Calculations on the v_Cu⁰ defect in tetragonal AlZnCuPd (P4mm, tetragonal) (32-atom supercell) with r²SCAN yield an electronic density of states near the Fermi level (within about 0.4 eV) of 0.270 states/eV per atom.
Calculations on Ga3Al2PAs4 (R3m) with PET-MAD-S 1.6 (machine-learned potential) yield a volume per atom of 22 Å^3/atom.
Calculations on triclinic Co4SbAs3S4 (P1, triclinic) with HSE yield a volume per atom of 15 Å^3/atom.
With r²SCAN, we obtain for Ga2SnS4 (Cccm) a mean net atomic charge of Ga from Bader analysis of 1.31 e, a mean net atomic charge of Sn from Bader analysis of 1.19 e and a mean net atomic charge of S from Bader analysis of -0.95 e.
With r²SCAN, we obtain for hexagonal Ga2Co3Dy (P6/mmm, hexagonal) (remark: 4f moments left out) a d ln M/d ln V of 1.46 and a K of 133 GPa.
With r²SCAN, we obtain for rhombohedral PaTmCa2O6 (R3, rhombohedral) a ΔE(VB1–VB2) of 0.05 eV.
Calculations on orthorhombic SnZrS3 (Pnma, orthorhombic) with r2SCAN + SOC (remark: The undoped crystal's own electrons and holes change the coefficient by 10 μV/K or more up to 10¹⁸ per cm³ at 900 K, and the second set's often at heavier doping and lower temperature too. Those values hang on the gap, and on giving electrons and holes the same relaxation time. r2SCAN usually makes a gap too narrow. HSE06 gives these bands a gap of 1.52 eV) yield an intrinsic Saa(600 K) of 932 uV/K, an intrinsic Saa(900 K) of 571 uV/K, a thermoelectric power of the undoped crystal parallel to the b axis at 600 K of -541 uV/K, a thermoelectric power of the undoped crystal parallel to the b axis at 900 K of -395 uV/K, an intrinsic c-axis thermopower at 600 K of 732 uV/K and an intrinsic c-axis thermopower at 900 K of 521 uV/K.
With r²SCAN, we obtain for Cs48CrAg15Te16 (I4mm) an E_form of -0.7 eV/atom.
With r²SCAN, we obtain for NdP3O9·3H2O (P-6) (remark: signs depend on the cell's orientation) a r22 of 0.77 pm/V and a r11 of 0.41 pm/V.
With r²SCAN, we obtain for Mn in dilute solid solution in tetragonal Pd5MgP (P4/mmm, tetragonal) (remark: it replaces Mg) a ΔH_soln (at solute saturation) of 0.02 eV, a solute-induced volume change of -1.0 Å³ per solute atom and a magnetic moment m of the solute of 4.2 Bohr magnetons.
Experiment gives HfO2 (monoclinic, P21/c) a smallest direct gap of 5.61 eV (powder, 300 K, diffuse reflectance). With vdW-DF-C09, we obtain for orthorhombic HfO2 (Pca2_1, orthorhombic) a theoretical Eg^dir of 4.473 eV.
Calculations on free holes in rhombohedral BiBa3NaO6 (R-3c, rhombohedral) with r2SCAN + SOC yield a peak thermoelectric power factor per relaxation time at room temperature of 11 ×10¹⁰ W/(m K² s), a peak thermoelectric power factor per relaxation time at 600 K of 14 ×10¹⁰ W/(m K² s) and a peak thermoelectric power factor per relaxation time at 900 K of 15 ×10¹⁰ W/(m K² s).